At the r2SCAN with HSE06 band edges level, a cadmium vacancy in cadmium beryllium sulfide CdBeS2 in Pna2_1 (in the growth that favours it most) (remark: further charges may be stable) shows a formation energy E_f of the defect with charge +4 for a Fermi level at the top of the valence band of 1.26 eV, a formation energy E_f of the defect with charge +2 for a Fermi level at the top of the valence band of 0.80 eV, a formation energy E_f of the defect with charge +1 for a Fermi level at the top of the valence band of 1.65 eV, a formation energy E_f of the defect with charge 0 for a Fermi level at the top of the valence band of 2.48 eV, a formation energy E_f of the defect with charge -1 for a Fermi level at the top of the valence band of 3.29 eV and a formation energy E_f of the defect with charge -2 for a Fermi level at the top of the valence band of 4.67 eV. At the PET-OMat-S (machine-learned potential) level, Cu13Co2 intermetallic in C2/m (remark: without LO-TO splitting) shows a top zone-centre optical mode of 247 cm^-1. At the r2SCAN level, δ-Y2S3 (at 600 K) shows a 50% thermal conductivity accumulation frequency of 46 cm^-1 and a 90% thermal conductivity accumulation frequency of 121 cm^-1. Measurements on CuInO2 (R-3m) find a highest zone-centre phonon of 678 cm⁻¹ (3-layer polytype, powder, Raman). At the r2SCAN level, delafossite CuInO2 in R-3m (remark: without LO-TO splitting) shows a top zone-centre optical mode of 671 cm^-1.